Computed values

- Ba<sub>6</sub>NiPtAu<sub>2</sub> [R3, rhombohedral]: DFT-r2SCAN average volume per atom 41.0 A^3/atom
- Y<sub>2</sub>S<sub>3</sub> (yttrium sulfide) [P-3m1, trigonal]: LDA+SOC average volume per atom 22.0 A^3/atom [expt.: Y2S3 (P21/m): volume 23.57 Å³/atom (293 K, diffraction)]